crystal & space group & method & estimated ΔE$_{Stokes}$(Ce³⁺) [eV] & estimated spectral width of each of the two luminescence bands of trivalent cerium at 300 K [meV] \\
\hline
sodium lithium calcium iodide (NaLiCaI$_4$) & P2/m & an estimate of Ce³⁺'s light (PBEsol ΔSCF and a learned potential's force constants) & 0.20 & 173 \\
potassium gadolinium iodide (KGdI$_4$) & P2/m & an estimate of Ce³⁺'s light (PBEsol ΔSCF and a learned potential's force constants) & 0.21 & 174 \\
calcium yttrium oxide (CaY$_2$O$_4$) & Fd-3m & an estimate of Ce³⁺'s light (r²SCAN+U ΔSCF and a learned potential's force constants) & 0.31 & 235 \\
rubidium yttrium oxide (RbYO$_2$) & R-3m & an estimate of Ce³⁺'s light (PBEsol ΔSCF and a learned potential's force constants) & 0.27 & 223 \\
CsLaP$_2$S$_6$ & P2$_1$/c & an estimate of Ce³⁺'s light (r²SCAN+U ΔSCF and a learned potential's force constants) & 0.21 & 178 \\
Ca$_3$Li$_4$N$_6$Si$_2$ & C2/c & an estimate of Ce³⁺'s light (r²SCAN+U ΔSCF and a learned potential's force constants) & 0.24 & 213 \\
Gd$_3$O(CO$_3$)$_3$(OH) & R3 & an estimate of Ce³⁺'s light (PBEsol ΔSCF and a learned potential's force constants) & 0.67 & 333 \\
Li2SrSiO4 & I-42m & an estimate of Ce³⁺'s light (r²SCAN+U ΔSCF and a learned potential's force constants) & 0.17 & 174 \\